DFT results

Within HSE06, antiperovskite Co₃PdN is found to have a computed band gap of 0.00 eV. ZnInAlAs₂Se in Cm, #8 was studied in HSE06, where its computed band gap equals 1.63 eV. ScPd₃Ga₂ in P6₃/mmc, #194 was studied in r2SCAN, where its computed band gap equals 0.00 eV. Within HSE06, Ca2GeSe4 in Pnma is found to have a computed band gap of 2.79 eV. CdH2 in P42/mnm was studied in r2SCAN, where its computed band gap equals 1.11 eV. CuIr₂O₆ in P4₂/mnm, #136 was studied in HSE06, where its computed band gap equals 0.51 eV. cubic Rb₂TeBr₆ (cell and ions relaxed in r2SCAN+rVV10) was studied in HISS, where its computed band gap equals 2.61 eV. Experimentally, it has an optical gap of 2.19 eV (optical). K₂CaHgF₆ in P2₁/c, #14 was studied in HSE06, where its computed band gap equals 5.31 eV. La2Pt6Si in P-3m1 was studied in r2SCAN, where its computed band gap equals 0.00 eV. Within HSE06, BiSeBr in P63mc is found to have a computed band gap of 1.85 eV. In the lab, BiSeBr (Pnma) shows an optical gap of 1.54 eV (light polarised E perpendicular to c). PdAu5Zn4 in Cmmm was studied in HSEsol, where its computed band gap equals 0.00 eV. Within DD-PBE0, Ca₂In₂I₃Cl₃ in Cm, #8 is found to have a computed band gap of 4.28 eV. In₂Ga₃AlP₆ in P-4m2, #115 was studied in HSE06, where its computed band gap equals 2.06 eV. MgZnTe₂ in P-4m2, #115 was studied in DD-r2SCANH with spin-orbit coupling, where its computed band gap equals 2.67 eV. Within HSE06, InGa₂Al₃P₆ in P-4m2, #115 (external pressure of 1 GPa) is found to have a computed band gap of 2.25 eV. CsSbTe₂ in R3m, #160 (+3.6% shear, axes [0001] and [11-20]) was studied in HSE06, where its computed band gap equals 1.08 eV. Within LDA, rutile GeO₂ is found to have a computed band gap of 1.74 eV. In the lab, it shows a band gap of 4.68 eV (rutile). Within r2SCAN+rVV10, K₂Ac₂NpS₆ in C2/m, #12 is found to have a computed band gap of 1.44 eV. Within HSE06, K₂CrF₅ in C2/c, #15 is found to have a computed band gap of 5.29 eV. BeZnGeSiAs₄ in I-4, #82 was studied in HSE06, where its computed band gap equals 1.35 eV. ZrPt₃ in I4/mmm, #139 (at the lattice parameters of ZrAl₃) was studied in PBEsol, where its computed band gap equals 0.00 eV. Within HSE06, Cu₂HfTe₂S in C2/m, #12 is found to have a computed band gap of 1.01 eV. Sr3ZnSe4 in P-43m was studied in HSE06, where its computed band gap equals 2.57 eV. OsHBr₂Cl₄ in C2/m, #12 ((100) plane strained biaxially by -3%) was studied in TASK, where its computed band gap equals 1.10 eV.